ordered InTe0.75Se0.25 in P2/c, monoclinic by r2SCAN+rVV10 -> modulus of elasticity in shear 14 GPa, modulus of elasticity 39 GPa
ZnNiPt2O6 in Cmmm by r2SCAN+U -> modulus of elasticity in shear 72.6 GPa, modulus of elasticity 197 GPa, Poisson ratio 0.36, D_calc 9.55 g/cm³, bulk modulus under hydrostatic loading 226 GPa, AU 2.5
Ba2TaNbO6 in Fm-3m by DFT-r2SCAN -> modulus of elasticity in shear 87.3 GPa, modulus of elasticity 224 GPa, Poisson ratio 0.28, D_calc 7.77 g/cm³, bulk modulus under hydrostatic loading 172 GPa
BiPdTi6 in Pm-3, cubic by DFT-r2SCAN -> modulus of elasticity in shear 64.0 GPa, modulus of elasticity 162 GPa, Poisson ratio 0.27, D_calc 7.25 g/cm³, bulk modulus under hydrostatic loading 118 GPa, AU 0.12
Ba2Bi4In2Sn in C2/m, monoclinic by r2SCAN+rVV10 -> modulus of elasticity in shear 14.0 GPa, modulus of elasticity 36.6 GPa, Poisson ratio 0.30, D_calc 7.87 g/cm³, bulk modulus under hydrostatic loading 29.7 GPa, AU 1.0
spiroffite-type Co2O8Te3 by r2SCAN+U -> modulus of elasticity in shear 29 GPa, modulus of elasticity 74 GPa
ScBO3 (scandium borate) in R32, rhombohedral by DFT-r2SCAN -> modulus of elasticity in shear 83 GPa, modulus of elasticity 216 GPa
Pt2Ag2Au5 in P-1 by DFT-r2SCAN -> modulus of elasticity in shear 34.2 GPa, modulus of elasticity 95.9 GPa, Poisson ratio 0.40, D_calc 17.4 g/cm³, bulk modulus under hydrostatic loading 164 GPa, AU 0.99
CeP5 in P21/m, monoclinic by DFT-r2SCAN -> modulus of elasticity in shear 27.7 GPa, modulus of elasticity 67.3 GPa, Poisson ratio 0.22, D_calc 3.86 g/cm³, bulk modulus under hydrostatic loading 22.7 GPa, AU 5.8
Cu3Sc2Y3 in Immm, orthorhombic by DFT-r2SCAN -> modulus of elasticity in shear 36.5 GPa, modulus of elasticity 92.8 GPa, Poisson ratio 0.27, D_calc 5.22 g/cm³, bulk modulus under hydrostatic loading 67.4 GPa, AU 0.03
CSSc4Te2 in P2/m, monoclinic by DFT-r2SCAN -> modulus of elasticity in shear 62.7 GPa, modulus of elasticity 153 GPa, Poisson ratio 0.22, D_calc 4.99 g/cm³, bulk modulus under hydrostatic loading 90.9 GPa, AU 0.11
MnFeP2 in Pmn21 by DFT-r2SCAN -> modulus of elasticity in shear 105 GPa, modulus of elasticity 232 GPa, Poisson ratio 0.10, D_calc 5.91 g/cm³, bulk modulus under hydrostatic loading 94.4 GPa, AU 0.31
Au2O7Se2 in Pba2, orthorhombic by r2SCAN+rVV10 -> modulus of elasticity in shear 17 GPa, modulus of elasticity 46 GPa
CuSmSn in P63/mmc, hexagonal by DFT-r2SCAN -> modulus of elasticity in shear 48.7 GPa, modulus of elasticity 121 GPa, Poisson ratio 0.24, D_calc 8.06 g/cm³, bulk modulus under hydrostatic loading 73.7 GPa, AU 0.46
ordered Hf0.8Zr0.2N in I4/m, tetragonal by DFT-r2SCAN -> modulus of elasticity in shear 162 GPa, modulus of elasticity 407 GPa
GaO3Sc in Pna21, orthorhombic by DFT-r2SCAN -> modulus of elasticity in shear 71 GPa, modulus of elasticity 187 GPa
Au2Se in Pn-3m, cubic by r2SCAN+rVV10 -> modulus of elasticity in shear 0.9 GPa, modulus of elasticity 2.8 GPa, Poisson ratio 0.49, D_calc 9.43 g/cm³, bulk modulus under hydrostatic loading 68.6 GPa, AU 0.08
Nd2Sn2O7 in Fd-3m by DFT-r2SCAN -> modulus of elasticity in shear 94.7 GPa, modulus of elasticity 242 GPa, Poisson ratio 0.28, D_calc 7.08 g/cm³, bulk modulus under hydrostatic loading 181 GPa, AU 0.00 [experiment: bulk modulus 199.2 GPa (powder, ultrasonic resonance)]
MgAl2B6 in P6/mmm by DFT-r2SCAN -> modulus of elasticity in shear 142 GPa, modulus of elasticity 340 GPa, Poisson ratio 0.20, D_calc 3.04 g/cm³, bulk modulus under hydrostatic loading 183 GPa, AU 3.4
matsubaraite (O22Si4Sr4Ti5) in C2/m, monoclinic by DFT-r2SCAN -> modulus of elasticity in shear 64.3 GPa, modulus of elasticity 168 GPa, Poisson ratio 0.30, D_calc 4.11 g/cm³, bulk modulus under hydrostatic loading 139 GPa, AU 0.67
Mg8In2Ga in Immm by DFT-r2SCAN -> modulus of elasticity in shear 19.5 GPa, modulus of elasticity 50.9 GPa, Poisson ratio 0.31, D_calc 3.38 g/cm³, bulk modulus under hydrostatic loading 44.1 GPa, AU 0.95
H3LiO5S in Pna21, orthorhombic by DFT-r2SCAN -> modulus of elasticity in shear 15.9 GPa, modulus of elasticity 41.4 GPa, Poisson ratio 0.30, D_calc 2.05 g/cm³, bulk modulus under hydrostatic loading 33.6 GPa, AU 0.28
triclinic K2Mo4O13 by DFT-r2SCAN -> modulus of elasticity in shear 14.2 GPa, modulus of elasticity 36.9 GPa, Poisson ratio 0.29, D_calc 3.91 g/cm³, bulk modulus under hydrostatic loading 27.9 GPa, AU 1.4
Sc2Te3 (scandium(III) telluride) in P-31c, trigonal by r2SCAN+rVV10 -> modulus of elasticity in shear 28.2 GPa, modulus of elasticity 69.2 GPa, Poisson ratio 0.23, D_calc 5.24 g/cm³, bulk modulus under hydrostatic loading 42.0 GPa, AU 0.05 [experiment: Sc2Te3 (phase not stated): density 5.29 g/cm³]
BiCZr6 in R-3, rhombohedral by DFT-r2SCAN -> modulus of elasticity in shear 56.4 GPa, modulus of elasticity 144 GPa, Poisson ratio 0.28, D_calc 7.44 g/cm³, bulk modulus under hydrostatic loading 109 GPa, AU 0.12
okayamalite (B2Ca2O7Si) by DFT-r2SCAN -> modulus of elasticity in shear 94 GPa, modulus of elasticity 235 GPa
TiO2 (titanium dioxide) in Pbcn, orthorhombic by DFT-r2SCAN -> modulus of elasticity in shear 110 GPa, modulus of elasticity 280 GPa, Poisson ratio 0.28, D_calc 4.28 g/cm³, bulk modulus under hydrostatic loading 207 GPa, AU 0.30 [experiment: TiO2 (phase not stated): Young's modulus 280 GPa (typical, dense ceramic), Poisson's ratio 0.28 (polycrystal, 298 K); TiO2 (rutile, P42/mnm): shear modulus 112.44 GPa (single crystal, 298 K, Hill average from single-crystal constants, ultrasonic pulse), density 4.2 g/cm³ (specific gravity); TiO2 (tetragonal): bulk modulus 215 GPa (single crystal, adiabatic, ultrasonic)]
Fe5Co2 in R-3m by DFT-r2SCAN -> modulus of elasticity in shear 109 GPa, modulus of elasticity 276 GPa
RhYb in Pm-3m, cubic by DFT-r2SCAN -> modulus of elasticity in shear 41.9 GPa, modulus of elasticity 111 GPa, Poisson ratio 0.33, D_calc 12.1 g/cm³, bulk modulus under hydrostatic loading 109 GPa, AU 0.00
HoITe in Pmmn, orthorhombic by r2SCAN+D4 -> modulus of elasticity in shear 14 GPa, modulus of elasticity 33 GPa
AgBa8Pd3 in R-3m, rhombohedral by r2SCAN+rVV10 -> modulus of elasticity in shear 6.1 GPa, modulus of elasticity 16.0 GPa, Poisson ratio 0.30, D_calc 4.66 g/cm³, bulk modulus under hydrostatic loading 12.6 GPa, AU 0.61
IrAsTe in P213 by DFT-r2SCAN -> modulus of elasticity in shear 102 GPa, modulus of elasticity 251 GPa, Poisson ratio 0.23, D_calc 11 g/cm³, bulk modulus under hydrostatic loading 152 GPa, AU 0.20 [experiment: IrAsTe (pyrite type, Pa-3): density 11.19 g/cm³ (298 K, X-ray density)]